DFT results

[DFT-LDA] rhombohedral W2Ti3Hf2N7 [R3m, rhombohedral]: calculated bandgap energy = 0.0 eV
[TPSSh] tetragonal BeCdO2 [I-42d, tetragonal], external pressure of 3 GPa: calculated bandgap energy = 2.4 eV
[HSE06 hybrid DFT] trigonal Co2Al2Si [P-3m1, trigonal]: calculated bandgap energy = 0.0 eV
[HSE06 hybrid DFT] trigonal LaPdSbO6 [P312, trigonal]: calculated bandgap energy = 3.5 eV
[r2SCAN meta-GGA] tetragonal MgCu4P2 [P42/mnm, tetragonal], biaxially strained by -0.8% in the (001) plane: calculated bandgap energy = 0.0 eV
[HSE06 hybrid DFT] orthorhombic KGaSb4 [Pnma, orthorhombic]: calculated bandgap energy = 0.8 eV
[HSE06 hybrid DFT] orthorhombic NaRhUS3 [Cmcm, orthorhombic]: calculated bandgap energy = 0.0 eV
[an optimally tuned hybrid with spin-orbit coupling] AgGa5S8 [P-42m]: calculated bandgap energy = 2.9 eV
[HSE06 hybrid DFT] double perovskite strontium magnesium tungstate [I4/m, tetragonal]: calculated bandgap energy = 4.5 eV [experiment: optical gap = 3.6 eV (at room temperature, from the onset of optical absorption)]
[HSE06 hybrid DFT] trigonal RbBiOsO6 [P312, trigonal]: calculated bandgap energy = 1.2 eV
[DFT (PBEsol)] tetragonal vanadium phosphide (VP) [I41md, tetragonal]: calculated bandgap energy = 0.0 eV
[SG4] monoclinic AlB3P3As [Pm, monoclinic]: calculated bandgap energy = 0.0 eV
[GW (G0W0 from r2SCAN)] rock-salt TlCl [Fm-3m], +2% biaxial strain in the (110) plane: calculated bandgap energy = 3.7 eV [experiment: unstrained TlCl (cubic, Pm-3m): band gap = 3.2 eV]
[DFT (PBEsol)] InGaAl2Sb4 [P222], +2.25% shear strain between [010] and [100]: calculated bandgap energy = 0.0 eV
[DFT (PBEsol)] Ni2AgSn, film with its surfaces parallel to the (100) planes, t_film ≈ 9 Å, surface ∥ parent {0001}_hex, Sb replacing the outermost Sn: calculated bandgap energy = 0.0 eV
[DFT-LDA] tetragonal SrAg2Si2 [I4/mmm, tetragonal], biaxially strained by +1% in the (001) plane: calculated bandgap energy = 0.0 eV